formula  symmetry  case  observed  theory  result
orthorhombic Hg$_{2}$ZnS$_{3}$  Cmc2$_{1}$, #36  -  -  HSE06 hybrid DFT  volume 23.7 Å³/atom
K2CaNb2O7  I4/mmm  -  -  r²SCAN shifted to the HSE06 gap  refractive index at 589 nm (across c) 2.05; refractive index at 589 nm (along c) 2.11
filled skutterudite LaOs4P12  Im-3  -  -  r2SCAN meta-GGA  colour CIELAB (L*) 72; colour CIELAB (a*) 1; colour CIELAB (b*) -1; colour CIELAB (C*) 2
hexagonal RbCa(CO$_{3}$)F (rubidium calcium carbonate fluoride)  P$\bar{6}$2m, #189  -  volume = 15.51 Å³/atom (293 K, diffraction)  r2SCAN meta-GGA  volume 15.3 Å³/atom
tetragonal MoNi$_{5}$Zn$_{4}$  P4/mmm, #123  -  -  r2SCAN meta-GGA  colour CIELAB (L*) 82; colour CIELAB (a*) -1; colour CIELAB (b*) 10; colour CIELAB (C*) 10
orthorhombic ZrO$_{2}$ (zirconia)  Pca2$_{1}$, #29  -  -  r2SCAN meta-GGA  depth of the self-trapped electron's level 0.97 eV; electron self-trapping energy 0.28 eV; self-trapping energy of an electron on a metal or metalloid 0.28 eV
SrMg$_{2}$As$_{2}$(10$\bar{1}$1) (P$\bar{3}$m1)/GeTe(100) (Fm$\bar{3}$m)  -  -  -  r²SCAN+rVV10  work of separation 0.708 J/m²; shortest distance across 2.66 Å; interface dipole -1.16 eV
tetragonal CdZnSe$_{2}$  I$\bar{4}$2d, #122  (110) facet, Se-terminated, with CdZn beneath  -  r²SCAN+rVV10  surface energy 0.51 J/m2